First-principles data

monoclinic CsAs3O8 (C2/c), p-type carriers by r2SCAN + SOC -> Seebeck coefficient at 900 K (doping 1e+18 per cm³) 746 μV/K, Seebeck coefficient at 900 K (doping 1e+19 per cm³) 547 μV/K, Seebeck coefficient at 900 K (doping 1e+20 per cm³) 349 μV/K, Seebeck coefficient at 900 K (doping 1e+21 per cm³) 151 μV/K
Ca3Be2(HPO4)2(PO4)2·4H2O (P-1) by r2SCAN meta-GGA -> electron Frohlich coupling 3.24, electron polaron binding 191 meV, electron polaron mass 1.0 m_e, hole Frohlich coupling 19.0, mean longitudinal polar phonon 56 meV
monoclinic Al4TiO8 (C2/m) by r2SCAN meta-GGA -> mean Bader charge (Al) 2.58 e, mean Bader charge (Ti) 2.39 e, mean Bader charge (O) -1.59 e
monoclinic KFe2Mo2O10H3 (C2/m) by r2SCAN+U (remark: has imaginary modes) -> most imaginary phonon frequency -765 cm-1, highest phonon frequency 3595 cm-1, highest longitudinal phonon frequency at gamma 3595 cm-1
monoclinic C5H9Cl4FeN2 (P21) by r2SCAN+rVV10 shifted to the HSE06 gap -> onset of direct absorption at 1 per μm 3.42 eV, calculated onset above band gap 0.03 eV, onset of direct absorption at 10 per μm 3.96 eV, direct absorption at 589 nm 0.00 per μm, efficiency of an ideal solar cell 0.5 μm thick by direct absorption 1.4 %
orthorhombic Be(OH)2 (P212121) by r2SCAN meta-GGA (remark: signs depend on the cell's orientation) -> piezoelectric stress coefficient (e14) 0.34 C/m², piezoelectric stress coefficient (e25) 0.26 C/m², piezoelectric stress coefficient (e36) 0.46 C/m²
defect chalcopyrite CdGa2S4 by r2SCAN meta-GGA -> volume 23 Å³ per atom [lab value: volume 22.37 Å³/atom (diffraction)]
orthorhombic K2NaInAs2 (Ibam), p-type carriers by r2SCAN + SOC (remark: The undoped crystal's own electrons and holes change the coefficient by 10 μV/K or more up to 10¹⁸ per cm³ at 900 K, and the second set's often at heavier doping and lower temperature too. Those values hang on the gap, and on giving electrons and holes the same relaxation time. r2SCAN usually makes a gap too narrow. HSE06 gives these bands a gap of 1.37 eV) -> highest power factor over relaxation time (300 K) 6.1 ×10¹⁰ W/(m K² s), highest power factor over relaxation time (600 K) 11 ×10¹⁰ W/(m K² s), highest power factor over relaxation time (900 K) 15 ×10¹⁰ W/(m K² s)
Sr3AsSb (Pmmn) by HSE06 hybrid DFT -> calculated band gap 1.4 eV
monoclinic ordered CuAlTe0.5S1.5 (C2), Te vacancy (V_Te), at the chemical potential limit most favorable to the defect by r2SCAN with HSE06 band edges -> formation energy with Fermi level in mid gap 2.47 eV
monoclinic Hg3SnTe2Cl6 (C2/m) by r2SCAN+rVV10 -> band centre from the valence band top (filled shells, Te 5s) -10.21 eV, electrons per atom (filled shells, Te 5p) 4.4, band centre from the valence band top (filled shells, Te 5p) -1.40 eV, electrons per atom (filled shells, Cl 3p) 5.5, band centre from the valence band top (filled shells, Cl 3p) -1.94 eV
monoclinic ordered ZnSiAs0.5P1.5 (C2) by DFT (PBEsol) -> volume 19 Å³ per atom
tetragonal Rb5AuO2Te (P4/mmm) by DFT (PBEsol) -> calculated smallest direct gap 1.383 eV
triclinic C11H7Co2N3O7 (P-1) by r2SCAN+rVV10 -> bulk over shear modulus 2.03, longitudinal sound speed 5.48 km/s, transverse sound speed 2.99 km/s, mean sound speed 3.33 km/s, Debye temperature 463 K, minimum lattice thermal conductivity 1.4 W/(m K)
hexagonal Nd3CuSnS7 (P63) by r2SCAN meta-GGA -> electron mass (in the ab plane) 2.6 m_e, electron mass (along c) 0.51 m_e
C4H2Ag2O4 (P21/c) by r2SCAN+rVV10 -> electrons per atom (filled shells, Ag 4d) 9.8, band centre from the valence band top (filled shells, Ag 4d) -2.32 eV, electrons per atom (filled shells, H 1s) 0.6, band centre from the valence band top (filled shells, H 1s) -6.41 eV, electrons per atom (filled shells, C 2p) 2.2, band centre from the valence band top (filled shells, C 2p) -5.89 eV